DFT results

GaMg<sub>2</sub>Si in Amm2 by r²SCAN => ω<sub>p</sub> 4.85 eV, root-mean-square Fermi velocity 10.5 ×10⁵ m/s, product of resistivity and mean free path 22.5 ×10⁻¹⁶ Ω m², lowest Drude plasma frequency 4.00 eV, ω<sub>p</sub>,max 6.03 eV, ρ<sub>0λ</sub> along the best axis 15.8 ×10⁻¹⁶ Ω m²
IrRhBa<sub>2</sub>O<sub>6</sub> in C2/m by r²SCAN => 5p-projected electron count per Ba site in the occupied bands 5.9, barium 5p band centre (filled states only, valence band top at zero) -11.82 eV, 4d-projected electron count per Rh site in the occupied bands 7.2, rhodium 4d band centre (filled states only, valence band top at zero) -3.14 eV, 5d-projected electron count per Ir site in the occupied bands 6.5, iridium 5d band centre (filled states only, valence band top at zero) -4.36 eV
AlScTeO<sub>6</sub> in P-31c, F<sub>O</sub> by HSE06 => E(+/-) - E<sub>VBM</sub> 3.57 eV, E<sub>CBM</sub> - E(+/-) 1.73 eV
BiBaNa in P-62m by HSE06 => computed E<sub>g</sub>^dir 0.90 eV
K2GeCl4F2 in C2/m by r2SCAN shifted to the HSE06 gap => refractive index n (λ → ∞) 1.62, ε<sub>∞</sub> 2.63, refractive index n (λ = 589 nm) 1.64, optical birefringence (λ → ∞) 0.086, optical birefringence at 589 nm 0.095, Abbe number 47
ScSr<sub>3</sub>P<sub>3</sub> in P2<sub>1</sub>/c, Sr<sub>i</sub>, at the allowed chemical potentials that minimize its formation energy by r2SCAN+rVV10 with HSE06 band edges (remark: further charges may be stable) => formation energy (E<sub>F</sub> = E<sub>g</sub>/2) 0.00 eV
UNd<sub>2</sub>Se<sub>5</sub> in Pnma by r2SCAN+rVV10 => net magnetic moment excluding 4f moments 0.00 μB per formula unit
Mg2Pd3Sn3 in P63/mcm by r²SCAN => bandwidth of hyperbolic dispersion 0.00 eV, mean ε2 over 800–2500 nm (interband only, no Drude term) 44
GaCaGe in P6<sub>3</sub>/mmc by r²SCAN => volume 22.1 Å3/atom [experiment: volume 22.31 Å³/atom (diffraction)]
Sc<sub>6</sub>AsP<sub>3</sub>S<sub>2</sub> in C2/m by r²SCAN => elastic stiffness C46 -7.7 GPa
FeCsO<sub>4</sub> in Pnma by r2SCAN+U => net magnetic moment μ 0.17 μ_B/atom
V<sub>2</sub>O<sub>5</sub> in Pnma, Cl<sub>O</sub>, Wyckoff position 4c at (0.29, 0.25, 0.88) by r2SCAN+rVV10 with HSE06 band edges => zero-phonon line (ZPL) for hole capture at q = 0 2.65 eV, E<sub>rel</sub> (h⁺ capture at q = 0) 0.30 eV, mean phonon energy of the q → q + 1 hole-capture transition with q = 0 83 meV, emission peak energy for radiative hole capture in charge state 0 2.35 eV
crystalline Nb<sub>3</sub>V on a-ZrO<sub>2</sub>, with 7 O/nm² at the interface by r²SCAN (remark: a learned potential made the glass) => vacuum work function of the electrode cleaved from the insulator 4.866 eV, ideal work of separation with unrelaxed surfaces 2.910 J m-2
TaPt4Be3 in P4/mmm by r²SCAN => CIELAB lightness 79, CIE 1976 a* coordinate 1, b* coordinate in CIELAB colour space 3, CIELAB chroma C* 3
Sn<sub>4</sub>In<sub>4</sub>Sr<sub>3</sub> in Immm by r²SCAN => interband imaginary permittivity ε″ at 3 eV 16, interband imaginary permittivity ε″ at 5 eV 3.7
BeMgGe<sub>2</sub>P<sub>4</sub> in I-4, (110) biaxial strain, ε = +2% by r²SCAN => lowest zone-center optical phonon frequency (negative if imaginary) 127.4 cm^-1
ZnSnBi2 in I-42d, Pb substituting for Sn, 1 in 8 by N12 (remark: doubtful: it includes the strain energy of another functional's geometry) => substitution energy 0.42 eV
Sn<sub>3</sub>SrBa in Cmcm by r²SCAN => elastic stiffness C44 6.9 GPa, elastic stiffness C55 27.5 GPa, elastic stiffness C66 13.5 GPa
Ni0.75Ag2.25Pt in Pm-3m, random alloy by r²SCAN => mixing enthalpy 112.6 meV per atom, regular-solution interaction parameter 0.801 eV per shared site, net spin magnetic moment per atom 0.20 μ_B/atom, volumetric mass density 12.82 g cm⁻³, relative volume of mixing ΔV<sub>mix</sub>/V<sub>Vegard</sub> 1.7 %
RuLaBa<sub>2</sub>O<sub>6</sub> in C2/m by SCAN => largest site-resolved magnetic moment 1.57 μB, magnetization 0.00 T, energy advantage of parallel spin alignment over the best alternative arrangement -39 meV per magnetic atom [experiment: ordered moment 1.96 μB (for Ru, give or take 0.1, by neutron diffraction)]
Ge(110) (Fd-3m)/La<sub>2</sub>Si<sub>2</sub>O<sub>7</sub>(011) (P2<sub>1</sub>/c) interface by r2SCAN+rVV10 with HSE06 band edges => ΔE<sub>v</sub> (film relative to the substrate) 3.07 eV, ΔE<sub>c</sub> (film relative to the substrate) -3.21 eV
Mg<sub>2</sub>PSe in R3m by r²SCAN (remark: without LO-TO splitting) => highest optical phonon frequency at Γ 387 cm^-1
NbTa<sub>2</sub>CN<sub>2</sub> in Ama2, lattice parameters set to Ta<sub>2</sub>VCN<sub>2</sub> values by r²SCAN => mean nearest-neighbour (NN) spacing 2.054 angstrom, mean distance d<sub>avg</sub> of the 6 nearest atoms from the Nb site 2.134 angstrom
Na6InSn2 in R-3m by r²SCAN => interband imaginary permittivity ε″ at 0.5 eV 9.6, interband imaginary permittivity ε″ at 0.75 eV 10, interband imaginary permittivity ε″ at 1 eV 9.8, interband imaginary permittivity ε″ at 1.25 eV 12, interband imaginary permittivity ε″ at 1.5 eV 20, interband imaginary permittivity ε″ at 2 eV 12
NbO<sub>2</sub> in P2<sub>1</sub>/c, excess electron self-trapped as a small polaron by r²SCAN (remark: no self-trapped carrier was found) => polaron binding energy 0.00 eV
TlSrPuBr6 in P-31c by r2SCAN+U => energy above hull (E<sub>hull</sub>) 29 meV per atom, volumetric mass density 4.70 g cm⁻³
Mo<sub>2</sub>TiTe<sub>4</sub> in C2/m by r2SCAN+rVV10 => volumetric mass density 7.53 g cm⁻³, decomposition energy ΔE<sub>d</sub> (compound minus competing phases) 152 meV per atom, cohesive energy (E<sub>coh</sub>) 4.20 eV atom⁻¹, electronic density of states at the Fermi level N(E<sub>F</sub>) 0.07 per eV per atom
wollastonite-type CaGeO<sub>3</sub>, temperature: 300 K by r²SCAN => ω at 50% κ<sub>ph</sub> accumulation 46 cm^-1, ω at 90% κ<sub>ph</sub> accumulation 157 cm^-1
Zr2ZnAl in Cmmm by r²SCAN => reflectivity at 450 nm 46 %, reflectivity at 550 nm 49 %, reflectivity at 633 nm 51 %, reflectivity at 650 nm 51 %
Mg<sub>4</sub>Se<sub>3</sub>S in Pm-3m by r²SCAN => energy above hull (E<sub>hull</sub>) 24 meV per atom, cohesive energy (E<sub>coh</sub>) 3.67 eV atom⁻¹, volumetric mass density 3.84 g cm⁻³
C<sub>14</sub>H<sub>18</sub>MgO<sub>6</sub> in P2<sub>1</sub>/c by r2SCAN+rVV10 => elastic stiffness C44 14.3 GPa, elastic stiffness C55 7.8 GPa, elastic stiffness C66 12.7 GPa, elastic stiffness C15 4.1 GPa, elastic stiffness C25 2.4 GPa, elastic stiffness C35 -0.2 GPa
Rb3Sb2Br9 in P-3m1, (10-11) surface, ending in half a plane of Br over RbBr by r2SCAN+rVV10 => directionally averaged tensile surface stress 0.1 N/m